{"formula": "Co2Hf3Rh", "sg": "P4/mmm", "xc": "DFT (r2SCAN)", "shear modulus [GPa]": 72.3, "Young's modulus [GPa]": 189, "Poisson ratio": 0.31, "density [g/cm³]": 12.8, "hydrostatic bulk modulus [GPa]": 164, "universal anisotropy index": 0.06}
{"formula": "Ag3Ca3GeP2", "sg": "P-62m", "xc": "DFT (r2SCAN)", "shear modulus [GPa]": 41, "Young's modulus [GPa]": 104}
{"formula": "alpha-PbF2", "sg": "Pnma", "xc": "DFT (r2SCAN)", "shear modulus [GPa]": 17.1, "Young's modulus [GPa]": 46.1, "Poisson ratio": 0.35, "density [g/cm³]": 8.50, "hydrostatic bulk modulus [GPa]": 51.5, "universal anisotropy index": 2.1, "expt.": "density 8240 kg/m³ (orthorhombic, 298 K), bulk modulus 72 GPa (cotunnite (alpha), powder, 300 K, x-ray diffraction in diamond anvil cell); PbF2 (fluorite, Fm-3m): shear modulus 22.97 GPa (single crystal, 300 K, Hill average of single-crystal constants, ultrasonic pulse), Poisson's ratio 0.334 (298 K, Hill average of single-crystal elastic constants, resonance); PbF2 (phase not stated): Young's modulus 59.8 GPa"}
{"formula": "BaBiLa", "sg": "I4/mmm", "xc": "DFT (r2SCAN)", "shear modulus [GPa]": 16, "Young's modulus [GPa]": 41}
{"formula": "C3Sn2Zr5", "sg": "R-3m", "xc": "DFT (r2SCAN)", "shear modulus [GPa]": 100, "Young's modulus [GPa]": 246}
{"formula": "wurtzite FLi", "xc": "DFT (r2SCAN)", "shear modulus [GPa]": 21.8, "Young's modulus [GPa]": 58.1, "expt.": "FLi (Fm-3m): shear modulus 48.9 GPa (298 K, Hill average of single-crystal elastic constants, ultrasonic); FLi (NaCl structure, Fm-3m): Young's modulus 118.64 GPa (polycrystal, 298 K, Voigt-Reuss-Hill average of single-crystal constants, from single-crystal elastic constants)"}
{"formula": "C25Hf21Sc6", "sg": "R-3m", "xc": "DFT-PBEsol", "shear modulus [GPa]": 159, "Young's modulus [GPa]": 381}
{"formula": "PbMg15Te16", "sg": "I-43m", "xc": "DFT (r2SCAN)", "shear modulus [GPa]": 11, "Young's modulus [GPa]": 31}
{"formula": "GeNbTc2", "sg": "Fm-3m", "xc": "DFT (r2SCAN)", "shear modulus [GPa]": 98, "Young's modulus [GPa]": 261}
{"formula": "C3H9N3O3", "sg": "P-1", "xc": "r2SCAN+rVV10", "shear modulus [GPa]": 4.9, "Young's modulus [GPa]": 13.4, "Poisson ratio": 0.36, "density [g/cm³]": 1.38, "hydrostatic bulk modulus [GPa]": 13.6, "universal anisotropy index": 12}
{"formula": "BGaNi5", "sg": "P4/mmm", "xc": "DFT (r2SCAN)", "shear modulus [GPa]": 81.2, "Young's modulus [GPa]": 217, "Poisson ratio": 0.33, "density [g/cm³]": 8.59, "hydrostatic bulk modulus [GPa]": 218, "universal anisotropy index": 1.1}
{"formula": "Cu2P2O7", "sg": "Fdd2", "xc": "DFT (r2SCAN)", "shear modulus [GPa]": 48, "Young's modulus [GPa]": 127}
{"formula": "Al4CoFeY2", "sg": "Amm2", "xc": "DFT (r2SCAN)", "shear modulus [GPa]": 49.2, "Young's modulus [GPa]": 125, "Poisson ratio": 0.27, "density [g/cm³]": 4.60, "hydrostatic bulk modulus [GPa]": 87.5, "universal anisotropy index": 0.69}
{"formula": "Ba3SiO", "sg": "Pnma", "xc": "DFT (r2SCAN)", "shear modulus [GPa]": 22, "Young's modulus [GPa]": 56}
{"formula": "C14H18N2Ni2O14", "sg": "P-1", "xc": "r2SCAN+U+rVV10", "shear modulus [GPa]": 16.5, "Young's modulus [GPa]": 42.4, "Poisson ratio": 0.29, "density [g/cm³]": 2.07, "hydrostatic bulk modulus [GPa]": 25.7, "universal anisotropy index": 6.1}
{"formula": "Ca2YAgS4", "sg": "P2/m", "xc": "DFT (r2SCAN)", "shear modulus [GPa]": 34.4, "Young's modulus [GPa]": 88.2, "Poisson ratio": 0.28, "density [g/cm³]": 3.78, "hydrostatic bulk modulus [GPa]": 67.5, "universal anisotropy index": 0.18}
{"formula": "K2MoN12Nb2Si6", "sg": "P-62m", "xc": "DFT (r2SCAN)", "shear modulus [GPa]": 89, "Young's modulus [GPa]": 224}
{"formula": "AlAu4Zn3", "sg": "I4/mmm", "xc": "DFT (r2SCAN)", "shear modulus [GPa]": 22.8, "Young's modulus [GPa]": 64.8, "Poisson ratio": 0.42, "density [g/cm³]": 13.4, "hydrostatic bulk modulus [GPa]": 137, "universal anisotropy index": 9.7}
{"formula": "Au6MgY5", "sg": "Immm", "xc": "DFT (r2SCAN)", "shear modulus [GPa]": 28.0, "Young's modulus [GPa]": 75.6, "Poisson ratio": 0.35, "density [g/cm³]": 10.2, "hydrostatic bulk modulus [GPa]": 84.4, "universal anisotropy index": 0.02}
{"formula": "ScZrGa", "sg": "Fmmm", "xc": "DFT (r2SCAN)", "shear modulus [GPa]": 40.4, "Young's modulus [GPa]": 105, "Poisson ratio": 0.30, "density [g/cm³]": 5.50, "hydrostatic bulk modulus [GPa]": 89.1, "universal anisotropy index": 2.0}
{"formula": "Y2IrGa3", "sg": "Cm", "xc": "DFT (r2SCAN)", "shear modulus [GPa]": 45.7, "Young's modulus [GPa]": 119, "Poisson ratio": 0.30, "density [g/cm³]": 8.13, "hydrostatic bulk modulus [GPa]": 95.1, "universal anisotropy index": 0.54}
{"formula": "CdAl2SnAs4", "sg": "Pmn21", "xc": "r2SCAN+rVV10", "shear modulus [GPa]": 33, "Young's modulus [GPa]": 85}
{"formula": "TiRuRhIn", "sg": "F-43m", "xc": "DFT (r2SCAN)", "shear modulus [GPa]": 98.4, "Young's modulus [GPa]": 255, "Poisson ratio": 0.29, "density [g/cm³]": 9.91, "hydrostatic bulk modulus [GPa]": 207, "universal anisotropy index": 0.02}
{"formula": "Al2CsGaGeIr4", "sg": "P4/nmm", "xc": "r2SCAN+rVV10", "shear modulus [GPa]": 46, "Young's modulus [GPa]": 111}